Task: estimate the DFT-r2SCAN result for BaLaAgSe3 in Cmcm.
Answer: clamped-ion permittivity ε_∞ computed with the r2SCAN functional 6.40

Q: What does DFT-r2SCAN give for LaZn3As3 in Pnma?
A: The clamped-ion permittivity ε_∞ computed with the r2SCAN functional is 15.34.

Q: What does DFT-r2SCAN give for ordered In1.5Ga0.5O3 in R-3?
A: The clamped-ion permittivity ε_∞ computed with the r2SCAN functional is 4.24.

Task: estimate the DFT-r2SCAN result for α-trizinc divanadate.
Answer: clamped-ion permittivity ε_∞ computed with the r2SCAN functional 4.58

As measured, ZnGa2O4 (Fd-3m) has an electronic permittivity of 3.78 (single crystal, infrared ellipsometry).
Q: What does DFT-r2SCAN give for zinc gallium oxide spinel?
A: The clamped-ion permittivity ε_∞ computed with the r2SCAN functional is 3.85.

Q: What does DFT-r2SCAN give for MgZn3O4 in Pmn21?
A: The clamped-ion permittivity ε_∞ computed with the r2SCAN functional is 3.77.

Task: estimate the DFT-r2SCAN result for cinnabar-type mercury monoxide.
Answer: clamped-ion permittivity ε_∞ computed with the r2SCAN functional 5.52

Q: What does DFT-r2SCAN give for defect chalcopyrite zinc gallium sulfide?
A: The clamped-ion permittivity ε_∞ computed with the r2SCAN functional is 5.62.

Q: What does DFT-r2SCAN give for pyrochlore samarium stannate?
A: The clamped-ion permittivity ε_∞ computed with the r2SCAN functional is 4.11.

Q: What does DFT-r2SCAN give for wolframite-type zinc tungsten oxide?
A: The clamped-ion permittivity ε_∞ computed with the r2SCAN functional is 4.95.

Task: estimate the DFT-r2SCAN result for Cd2P2O7 in C2/c.
Answer: clamped-ion permittivity ε_∞ computed with the r2SCAN functional 3.02

Q: What does DFT-r2SCAN give for Ag2GaBSe4 in I-4?
A: The clamped-ion permittivity ε_∞ computed with the r2SCAN functional is 7.95.